DFT results

Cl4Cs2InTl [P2/m, monoclinic] by r2SCAN+rVV10 → principal EFG component Vzz at the Tl site 3.47 ×10²¹ V/m², EFG asymmetry parameter η at the Tl site 0.01, principal EFG component Vzz at the In site 1.20 ×10²¹ V/m², EFG asymmetry parameter η at the In site 0.02, In quadrupolar coupling magnitude 22.3 MHz, highest In NQR frequency 3.72 MHz
C20H16Br2 [P-1, triclinic] by r2SCAN+rVV10 → cell volume per atom 10.1 A^3/atom [lab value: volume = 10.60 Å³/atom (133 K, diffraction)]
perovskite bismuth indate [Pna2_1, orthorhombic], (010) slab, O-terminated, with O and O beneath, from the bulk band edges by HSE → surface electron affinity (EA) 2.48 eV
Cs2CuS4V [Fddd, orthorhombic] by HSE → calculated energy gap 2.29 eV
SrRh2GeAs [I4mm] by r²SCAN → average Bader charge of Sr 1.41 e, average Bader charge of Rh -0.47 e, average Bader charge of Ge -0.02 e, average Bader charge of As -0.46 e
Br6CeK2Tl [P2_1/c, monoclinic] by r2SCAN+U → formation energy relative to the convex hull 26 meV per atom, mass density 3.97 g cm⁻³
At4Ba5Si [I4/m, tetragonal] by r2SCAN+rVV10 → DOS(EF) 0.52 per eV per atom
OsSb2(010) [Pnnm] with a Pd3S(110) [Cmcm] overlayer, lattice match 4 by r2SCAN+rVV10 → shortest nearest-neighbour distance across the interface 2.50 angstrom, interface dipole potential step ΔV 0.246 eV
IrScSi [Pnma, orthorhombic] by r²SCAN → bare Drude plasma energy 1.92 eV, minimum unscreened plasma energy over polarizations 1.50 eV, lowest plasmon excitation energy 19.87 eV, solar absorptance at zero transmittance 53 %, fraction of daylight transmitted by a 10-nm-thick film 25 %, bandwidth of hyperbolic dispersion 0.00 eV
MoO8SiY2 [I-4, tetragonal] by r²SCAN → ordinary index of refraction no (E ⊥ c) 2.102, refractive index for light polarized along the c axis 2.016
CuNb6Ni2Pt3 [C2/m, monoclinic] by HSE → DOS near EF (about ±0.4 eV) 0.497 states/eV per atom
FeAl2TiN4 [P3m1] by r²SCAN (remark: the magnetic order is undecided) → maximum local magnetic moment 3.20 μB, net magnetization 0.00 T, magnitude of the spin polarisation P at the Fermi energy 0.00 %
AgCdCuSe4Sn [I-4, tetragonal], at 300 K by r2SCAN+rVV10 → percentage ratio of third-order to harmonic forces under classical thermal sampling 24, Γ_4ph as a percentage of Γ_total for heat-carrying phonons 34, Wigner coherence term as a percentage of total κL 9
Ba2InZn7 [P-4m2, tetragonal] by r²SCAN → lightness in the CIE L*a*b* color space 84, CIELAB a* -1, CIELAB b* (+ yellow, − blue) 11, C*ab 11
petedunnite (CaO6Si2Zn) [C2/c, monoclinic], substitutional lithium impurity at the calcium site by r2SCAN with HSE06 band edges (remark: further charges may be stable) → acceptor ionization energy (0/1−) 1.28 eV, charge-state transition level (0/1−) under the CBM 4.90 eV
Cu3S8Ta2Tl3 [C2, monoclinic], tantalum vacancy by r2SCAN+rVV10 with HSE06 band edges (remark: further charges may be stable) → ZPL for capture of a valence-band hole (initial charge state -3) 1.42 eV, Franck-Condon shift dFC for capture of a hole by a center of charge -3 0.31 eV, average phonon energy for hole capture in charge state -3 21 meV, lower bound on the Huang–Rhys factor S for hole capture in charge state -3 14.5, classical activation energy for non-radiative capture of a hole by the defect with charge -3 1.01 eV, free-to-bound emission peak (radiative hole capture, initial q = -3) 1.11 eV
MgZnO2 [P63mc], at 6 GPa by PET-MAD-S 1.6 (machine-learned potential) → average lattice thermal conductivity at 300 K 38.26 W/(m·K), κL perpendicular to c at 300 K 44.94 W/(m·K), κL,c(300 K) 24.92 W/(m·K), lattice thermal conductivity (κxx + κyy + κzz)/3 at 300 K with one isotope per element 42.27 W/(m·K)
Bi2S2Se [R-3m, rhombohedral] by vdW-DF3-opt2 → cell volume per atom 26.8 A^3/atom
RhV5W4 [P4/mmm, tetragonal] by r²SCAN → V 3d PDOS at EF (states/eV/V atom) 0.72, W 5d PDOS at EF (states/eV/W atom) 0.37, Rh 4d PDOS at EF (states/eV/Rh atom) 0.69
MnPd5 [P-62m, hexagonal], +4.5% shear strain between [1-100] and [11-20] by GGA-PBEsol (remark: not the ground state) → net magnetization 0.81 μB/atom
F12K2LiZn3 [R-3m, rhombohedral] by r²SCAN → net magnetization 0.17 μB/atom
S4SiTl4 [Cc, monoclinic] by r2SCAN and r2SCAN+rVV10 (remark: signs depend on the cell's orientation) → linear electro-optic coefficient r11 -12.4 pm/V, linear electro-optic coefficient r31 -3.86 pm/V, linear electro-optic coefficient r13 -3.82 pm/V, linear electro-optic coefficient r51 -3.46 pm/V, linear electro-optic coefficient r42 -2.62 pm/V, linear electro-optic coefficient r62 1.37 pm/V
C10H8Cl4O6Pb [C2/c, monoclinic] by r2SCAN+rVV10 → H–O nearest-neighbor distance 0.98 angstrom, H–C nearest-neighbor distance 1.09 angstrom, C–O nearest-neighbor distance 1.25 angstrom, C–C nearest-neighbor distance 1.39 angstrom, C–Cl nearest-neighbor distance 1.72 angstrom, Pb–O nearest-neighbor distance 2.57 angstrom
melt-quenched amorphous Si–B–Zn–La–O (17.7 at.% Si, 9.4 at.% B, 6 at.% Zn, 4.5 at.% La and 62.3 at.% O) by r2SCAN+rVV10 (remark: a learned potential made the glass) → high-frequency dielectric constant ε∞ 2.59, zero-frequency dielectric constant 6.97
Ca2Li2O7Si2 [P6_122, hexagonal] by r²SCAN → u_rms,∥c(Li, 298 K) 0.119 angstrom, rms thermal displacement of Li atoms normal to the c axis at 298 K 0.098 angstrom, u_rms,∥c(Ca, 298 K) 0.087 angstrom, rms thermal displacement of Ca atoms normal to the c axis at 298 K 0.103 angstrom, u_rms,∥c(Si, 298 K) 0.064 angstrom, rms thermal displacement of Si atoms normal to the c axis at 298 K 0.068 angstrom
C20H18CdN2O10 [P-1, triclinic] by r2SCAN+rVV10 → C44 3.5 GPa, C55 7.6 GPa, C66 14.2 GPa, C14 3.4 GPa, C15 -3.0 GPa, C16 -20.0 GPa
C7H19CoN12 [P-1] by r2SCAN+rVV10 → Co 3d orbital occupancy per atom 7.4, centre of gravity of the occupied Co 3d states with respect to the top of the valence band -1.28 eV, C 2p orbital occupancy per atom 3.0, centre of gravity of the occupied C 2p states with respect to the top of the valence band -5.46 eV, N 2p orbital occupancy per atom 3.3, centre of gravity of the occupied N 2p states with respect to the top of the valence band -5.11 eV
Hf4N5Zr [I4/m, tetragonal] by r²SCAN → cell volume per atom 11.7 A^3/atom
Ca2Co3FeP2Si2 [C2, monoclinic] by r²SCAN → lowest Γ-point phonon frequency excluding acoustic modes (imaginary reported as negative) 174.3 cm⁻¹
Cu6Zn3Sn3Se4S8 [Cm], F on S's site, site 4b at 0.21 0.24 0.93, in the growth that favours it most by r2SCAN with HSE06 band edges (remark: further charges may be stable) → ΔEf(q = +1) with the Fermi energy at the VBM 0.81 eV, ΔEf(q = -1) with the Fermi energy at the VBM 2.01 eV
Al3Ni4Zn [P4/mmm, tetragonal] by r²SCAN (remark: metallic, and in good metals electrons carry most of the heat) → κe (Wiedemann–Franz, 300 K) 110 W/(m·K), B/G 2.44, speed of longitudinal sound waves 6.33 km/s, speed of sound (transverse waves) 3.26 km/s, average acoustic velocity 3.65 km/s, Debye temperature 478 K, minimum lattice contribution to the thermal conductivity 1.4 W/(m·K)
1T-tantalum disulfide by rev-vdW-DF2 → cell volume per atom 19.1 A^3/atom [lab value: TaS2 (Fmm2): volume = 35.06 Å³/atom (diffraction)]